Crystal; Symmetry; Case; Functional; Remark; Result; measured
tetragonal yttrium oxide fluoride; -; -; HSE; -; volume 13.3 Å³ per atom; YOF (R-3m): volume 13.10 Å³/atom (diffraction)
Cs2SnTe4; Pnma, #62; (101) slab; r2SCAN+rVV10; -; surface ionization energy 4.23 eV; -
Pnnm CrB4(001) on Fm-3m ThN(111); -; -; r2SCAN+rVV10; -; "work of separation 3.74 J/m²; shortest distance across 2.58 Å; contact potential 1.10 eV"; -
rock salt NaCl; -; -; r²SCAN; -; highest polar longitudinal frequency 262 cm-1; zone-centre LO phonon 265 cm⁻¹
CaGaSnH; P3m1, #156; -; r²SCAN; -; "energy above hull 24 meV/atom; cohesive energy 3.09 eV/atom; density 4.70 g/cm³; formation energy with spin-orbit coupling -0.465 eV/atom"; -
Zr8Ni; I4/mmm, #139; -; AM05; -; density of states within about 0.4 eV of the Fermi level 1.479 states/eV per atom; -
ordered Ga1.5Al0.5O3; R-3, #148; point defect V_Ga, site 6c at 0 0 0.32, in the growth that favours it most; r2SCAN with HSE06 band edges; -; "formation energy with Fermi level at valence band top (charge +2) 3.38 eV; formation energy with Fermi level at valence band top (charge +1) 4.49 eV; formation energy with Fermi level at valence band top (charge -2) 9.05 eV; formation energy with Fermi level at valence band top (charge -3) 11.61 eV"; -
amorphous Ge28Se38S34; -; -; r2SCAN with HSE06's shift; a learned potential made the glass; refractive index at 1550 nm 2.222; -
CaSn5Te6; C2/m, #12; n-type conduction; HSE06 + SOC; -; "highest power factor over relaxation time (300 K) 17 ×10¹⁰ W/(m K² s); highest power factor over relaxation time (600 K) 45 ×10¹⁰ W/(m K² s); highest power factor over relaxation time (900 K) 76 ×10¹⁰ W/(m K² s)"; -
L10 MnPd; -; -; r2SCAN+DMFT at 600 K with a fixed double counting; -; magnetic ions' share of the states at the poorer edge of the gap by DMFT, taken as 0 if there is no gap or a wide band sets it 0.00 %; -
CaTiN2; Pmmn, #59; -; r²SCAN; -; "lattice constant a 3.634 Å; lattice constant b 3.913 Å; lattice constant c 7.549 Å; density 3.587 g/cm³; mean distance to the nearest neighbour 2.018 Å"; a = 3.613, b = 3.937, c = 7.542 Å (293 K, diffraction, on the paper's own axes)
HfTaAs; Pnma, #62; -; r²SCAN; -; volume 17.8 Å³ per atom; -